DFT results

According to r²SCAN+rVV10 with HSE06 band edges, interstitial Pd in alpha-GeTe (R3m) (in the growth that favours it most) (remark: further charges may be stable) has a formation energy for EF in the middle of the band gap of 1.42 eV.

At the DFT-r2SCAN level, LuN (Fm-3m, No. 225) (at 300 K) shows a phonon frequency below which 50% of the heat is carried for a grain size of 100 nm of 130 cm⁻¹ and a phonon frequency below which 90% of the heat is carried for a grain size of 100 nm of 378 cm⁻¹.

According to DFT-r2SCAN, Mg3In4Ga (I4/mmm, No. 139) has an intraband plasma frequency of 7.49 eV, a root-mean-square Fermi velocity of 11.6 ×10⁵ m/s, a ρ·λ of 10.8 ×10⁻¹⁶ Ω m², a ħω_p,min of 6.08 eV, a Drude plasma energy (maximum over directions) of 8.10 eV and a ρ × λ (best axis) of 9.45 ×10⁻¹⁶ Ω m².

According to DFT-r2SCAN, TlNbV2O8 (Pnma) has a bulk elastic modulus of 28 GPa.

At the DFT-r2SCAN level, Sc4GeTe2Se (P2/m, No. 10) shows an unscreened Drude plasma frequency ħω_p of 3.31 eV, a smallest eigenvalue of the unscreened plasma frequency tensor of 2.49 eV, a lowest-energy plasmon of 17.05 eV, a percentage of solar radiation absorbed by an opaque slab of 60 %, a VLT (10 nm film) of 42 % and a hyperbolic spectral bandwidth Δ(ħω) of 0.22 eV.

According to HISS+SOC, NbSn3S8 (P-3m1, No. 164) has a DOS near EF (about ±0.4 eV) of 0.249 states/eV per atom.

As measured, CaSnO3 (Pnma) has a volume of 12.42 Å³/atom (diffraction). At the DFT-PBEsol level, CaSnO3 (Pnma) shows a mean atomic volume of 12 Å³ per atom.

According to HSE06+SOC, hole transport in wurtz-stannite AgCd2GaSe4 has a maximum S²σ/τ at 300 K for abs(S) ≥ 100 μV/K of 5.0 ×10¹⁰ W/(m K² s).

At the r²SCAN+U level, Mn2As2O7 (C2/m, No. 12) shows an electric field gradient Vzz at Mn of 3.25 ×10²¹ V/m², an EFG asymmetry parameter η at the Mn site of 0.44, a magnitude of CQ(Mn) of 26.0 MHz, a highest ν_NQR(Mn) of 7.52 MHz, an electric field gradient Vzz at As of 15.7 ×10²¹ V/m² and an EFG asymmetry parameter η at the As site of 0.03.

Experiment gives BiS2 (C2/m) an optical gap of 1.1 eV (at an unstated temperature, by UV-Vis-NIR spectroscopy). According to DFT-HSE06, BiS2 (C2/m, No. 12) has a calculated min. direct gap of 1.91 eV, a calculated band gap including spin-orbit coupling of 1.23 eV and a calculated lowest direct bandgap including spin-orbit interaction of 1.26 eV.

At the r²SCAN+rVV10 level, LaScSb (I4/mmm, No. 139) shows a crystal density of 5.91 g/cm3.

At the DFT-r2SCAN level, CaAlH5 (P21/c, No. 14) shows a vibrational free energy at 50 K of 153 meV/atom, a vibrational free energy at 100 K of 152 meV/atom, a vibrational free energy at 200 K of 148 meV/atom, a vibrational free energy at 298 K of 140 meV/atom, a vibrational free energy at 600 K of 93 meV/atom and a vibrational free energy at 1000 K of -11 meV/atom.

According to DFT-r2SCAN, La4CuZn3 (P4/mmm, No. 123) has a bulk elastic modulus of 51 GPa.

According to DFT-r2SCAN, LiSr2Fe2N3 (C2/c, No. 15) has a dE_g/dP of -11.2 meV/GPa, a calculated volume deformation potential of the band gap aV of 0.87 eV, a calculated derivative of the smallest direct gap with respect to ln V of 0.69 eV, a d(log moment)/d(log volume) of 0.69 and a bulk modulus under hydrostatic loading of 77.6 GPa.

At the r²SCAN+rVV10 level, amorphous In87Hf13 oxide (remark: a learned potential made the glass) shows a mass per unit volume of 7.287 g/cm3, an elastic modulus of 121.586 GPa, a cation coordination number (mean) of 5.791, an average bond length of 2.156 angstrom and an E_form of -2.071 eV atom⁻¹.

According to DFT-HSE06, CaMg2Pt2 (I4/mmm, No. 139) has a softest optical mode frequency at q = 0 (negative if unstable) of 84.32 cm⁻¹.